Experimental results

- AlCuH8C4N8OF5 (Ima2, 112 atoms per cell, 298 K, diffraction): unit cell volume (lab-measured) 1210 Å³